DFT results

DFT-HSE06 run on ScIrSn (F-43m) finished: lowest optical-branch frequency at the BZ center (negative for an imaginary mode) = 126.0 1/cm
DFT-PBEsol run on V5Mg (Cmmm), on the lattice of V5Al finished: lowest optical-branch frequency at the BZ center (negative for an imaginary mode) = 138.5 1/cm
DFT-r2SCAN run on La4AlGa3 (Cm), -2% isotropic strain within the (001) plane finished: lowest optical-branch frequency at the BZ center (negative for an imaginary mode) = 69.45 1/cm
DFT-HSE06 run on Pt5SiAs (P4/mmm) finished: lowest optical-branch frequency at the BZ center (negative for an imaginary mode) = -74.53 1/cm
DFT-r2SCAN run on ilmenite sodium niobate finished: lowest optical-branch frequency at the BZ center (negative for an imaginary mode) = 165.4 1/cm, average ε_∞ = 3.747, orientationally averaged refractive index in the long-wavelength limit = 1.936, linear birefringence (e-ray index minus o-ray index) = -0.385
DFT-PBEsol run on TaW2Mo2C5 (P3m1) finished: lowest optical-branch frequency at the BZ center (negative for an imaginary mode) = 92.98 1/cm, ρ_ab (phonon-limited, 300 K) = 16.16 μΩ·cm, c-axis resistivity due to electron-phonon scattering at room temperature = 62.06 μΩ·cm, EPC constant λ = 0.320, 300 K electron mean free path = 10.34 nm
rev-vdW-DF2 run on AlS (R-3m) finished: lowest optical-branch frequency at the BZ center (negative for an imaginary mode) = 87.78 1/cm, average lattice thermal conductivity at room temperature = 25.98 W/(m K), κ_ph(300 K) perpendicular to the c axis = 37.72 W/(m K), c-axis component of the lattice thermal conductivity tensor at room temperature = 2.494 W/(m K), directionally averaged lattice thermal conductivity at room temperature without isotope scattering = 26.34 W/(m K)
DFT-r2SCAN run on Hf2Ge (I4/mcm), ε_[110] = -1%, uniaxial finished: lowest optical-branch frequency at the BZ center (negative for an imaginary mode) = 92.83 1/cm
PET-OMAD-S (machine-learned potential) run on Ge13C (I-4m2), -2% biaxial strain in the (001) plane finished: lowest optical-branch frequency at the BZ center (negative for an imaginary mode) = 43.92 1/cm
DFT-PBEsol run on InBi (indium bismuthide) (P4/nmm), +1.6% isotropic strain within the (001) plane finished: lowest optical-branch frequency at the BZ center (negative for an imaginary mode) = 37.37 1/cm
DFT-r2SCAN run on α-tin monosulfide, -1.2% isotropic strain within the (010) plane finished: lowest optical-branch frequency at the BZ center (negative for an imaginary mode) = 41.56 1/cm, average lattice thermal conductivity at room temperature = 2.625 W/(m K), directionally averaged lattice thermal conductivity at room temperature without isotope scattering = 2.693 W/(m K); vs lab value: unstrained SnS (Pnma): thermal conductivity 2.42 W/(m K) (single crystal, 300 K, light flash and DSC)
DFT-PBEsol run on chalcopyrite copper aluminum disulfide, ε = +3% along [001], all other strain components zero finished: lowest optical-branch frequency at the BZ center (negative for an imaginary mode) = 83.69 1/cm, average ε_∞ = 6.932, orientationally averaged refractive index in the long-wavelength limit = 2.633, linear birefringence (e-ray index minus o-ray index) = 0.021; vs lab value: unstrained CuAlS2 (chalcopyrite, I-42d): refractive index 2.4
DFT-PBEsol run on Ir2CuPt (Fm-3m) finished: lowest optical-branch frequency at the BZ center (negative for an imaginary mode) = 70.05 1/cm
DFT-r2SCAN run on Cu2Ga2Se3Te (C2), shear strain of +2.4% between the [100] and [010] directions finished: lowest optical-branch frequency at the BZ center (negative for an imaginary mode) = 62.88 1/cm
DFT-PBEsol run on Ta2TiVN4 (P4mm) finished: lowest optical-branch frequency at the BZ center (negative for an imaginary mode) = 83.04 1/cm
DFT-r2SCAN run on Au6CdPb (Pmm2) finished: lowest optical-branch frequency at the BZ center (negative for an imaginary mode) = 10.09 1/cm